First-principles data

monoclinic Ti3SnO8 [P2, No. 3], conduction electrons / HSE06 + spin-orbit coupling / S at carrier concentration 1e+18 cm⁻³ and T = 600 K: -650 μV/K / S at carrier concentration 1e+19 cm⁻³ and T = 600 K: -452 μV/K / S at carrier concentration 1e+20 cm⁻³ and T = 600 K: -259 μV/K / S at carrier concentration 1e+21 cm⁻³ and T = 600 K: -106 μV/K
VTiGe4 [C2/m] / DFT (r2SCAN) / lowest Γ-point phonon frequency excluding acoustic modes (imaginary reported as negative): 113.6 cm-1
orthorhombic SrLaGa3O7 [Cmm2, No. 35], conduction electrons / HSE06 + spin-orbit coupling / S at carrier concentration 1e+18 cm⁻³ and T = 600 K: -465 μV/K / S at carrier concentration 1e+19 cm⁻³ and T = 600 K: -270 μV/K / S at carrier concentration 1e+20 cm⁻³ and T = 600 K: -105 μV/K
Ba2Bi2O5 [P4/mmm] / DFT (r2SCAN) / total DOS at the Fermi energy calculated with SOC: 0.06 per eV per atom
tetragonal Pd5BiSb [P4/mmm, No. 123] / DFT (r2SCAN) / real permittivity ε′ at 633 nm: -7.7 / ε2 at 633 nm: 18
2H-NbSe2 / r2SCAN+rVV10 (remark: metallic, and in good metals electrons carry most of the heat) / bulk-to-shear modulus ratio: 1.66 / compressional wave velocity: 3.61 km s⁻¹ / vt: 2.09 km s⁻¹ / vm: 2.32 km s⁻¹ / Debye temperature (ΘD): 245 K / minimum phonon thermal conductivity: 0.55 W/m-K [experiment: Debye temperature = 224 K (layered hexagonal, single crystal, calorimetric, specific heat)]
mitrofanovite Pt3Te4 / hybrid DFT (HSE06) / calculated Eg: 0.00 eV [experiment: band gap = 0 eV (trigonal layered mitrofanovite, metallic, no gap)]
Cs2Ba2BiSb [P-4m2] / PBE0 / V/N: 53.8 A^3/atom
orthorhombic Y3RhPt2GaSn2 [Amm2, No. 38] / DFT (r2SCAN) / bulk elastic modulus: 117 GPa
triclinic RuP3O9 [P-1, No. 2] / DFT (r2SCAN) / Ru phonon band center: 243 cm-1 / P phonon band center: 636 cm-1 / O phonon band center: 544 cm-1
rhombohedral Zr2NbMo3 [R-3m, No. 166] / DFT-PBEsol / second-order elastic constant C33: 274.4 GPa / second-order elastic constant C44: 54.43 GPa / Poisson's ratio (Hill): 0.354 / longitudinal sound velocity vl (polycrystalline): 5.599 km s⁻¹ / transverse sound velocity vt of the polycrystalline aggregate: 2.660 km s⁻¹ / Debye temperature (elastic): 338.5 K
Li3GaF6 [C2/c] / DFT (r2SCAN) / dNN(Li–F): 1.83 angstrom / dNN(Ga–F): 1.87 angstrom
tetragonal RbFeCoAs2 [I-4m2, No. 119] / DFT (r2SCAN) / magnetic moment per atom: 0.00 μB per atom
Fm-3m LiCl(100) on Pm-3m TlCl(100) / r2SCAN+rVV10 / work of interfacial separation: 0.145 J/m^2 / shortest film–substrate distance: 3.39 angstrom / interface dipole potential: 0.137 eV
thorium monophosphide (100) [Fm-3m] on top of CdZnTe2 (001) [P-4m2] [zincblende (100)] / r2SCAN+rVV10 / shortest film–substrate distance: 2.34 angstrom / interface dipole potential: -1.12 eV
CaLaAlO4 [I4mm] / HSEsol / enthalpy of formation: -3.40 eV atom⁻¹